Computed values

- La(H2PO2)3 [P-1], (010) surface, ending in HO over H: r²SCAN tensile surface stress averaged over directions 0.0 N/m
- yavapaiite-type BaSn(PO4)2: r²SCAN field gradient Vzz (Ba) -12.7 ×10²¹ V/m², field gradient's asymmetry (Ba) 0.07, quadrupole coupling size (Ba) 72.3 MHz, highest NQR line (Ba) 36.2 MHz, field gradient Vzz (Sn) -3.57 ×10²¹ V/m², field gradient's asymmetry (Sn) 0.08
- La8RuAu2 [C2/m]: r²SCAN mean Bader charge (La) 0.75 e, mean Bader charge (Ru) -1.99 e, mean Bader charge (Au) -2.02 e
- Y6AsTe5 [C2/m]: r²SCAN+rVV10 volume 28.3 Å³ per atom
- AlB2-type uranium disilicide: r²SCAN theoretical band gap with spin-orbit coupling 0.00 eV
- ScZnGaO4 [R3m], N at the O position (NO) (next to 3 Sc and 1 Zn), 1-in-16 replacement: r²SCAN substitution energy 5.72 eV
- β-gallia, Be–Be defect pair (BeGa–BeGa): HSE06 (remark: the host may rearrange around Be_Ga–Be_Ga(+2)) binding energy (positive if they attract) (Be_Ga(+1) + Be_Ga(+1) → Be_Ga–Be_Ga(+2)) 0.32 eV
- WSe2/PtSeS heterobilayer: r²SCAN+rVV10 binding energy 16.43 meV/Å², spacing 3.418 Å, interface dipole -0.176 eV
- CaPt4Au [F-43m], (110)-oriented surface, 2 Pt termination above CaPt2Au and, on the other side, CaPt2Au termination above 2 Pt: r²SCAN mean surface energy 1.38 J/m², mean tensile surface stress averaged over directions 2.0 N/m
- NaPaCl14 [P1]: r²SCAN+rVV10 electrons per atom (filled shells, Pa 6d) 2.5, electrons per atom (filled shells, Pa 5f) 1.6, band centre from the valence band top (filled shells, Pa 5f) -1.79 eV, electrons per atom (filled shells, Cl 3p) 5.1, band centre from the valence band top (filled shells, Cl 3p) -2.21 eV
- 6R-tantalum(IV) selenide, (0001)-oriented surface, Se termination above Ta: r²SCAN+rVV10 work function 4.83 eV [experiment: TaSe2 (P63/mmc): work function 5.5 eV (film, 4 layers, in-situ ultraviolet photoemission)]
- Sr5Cu2 [C2/c]: r²SCAN field gradient Vzz (Cu) -2.16 ×10²¹ V/m², field gradient's asymmetry (Cu) 0.78, quadrupole coupling size (Cu) 11.5 MHz, highest NQR line (Cu) 6.29 MHz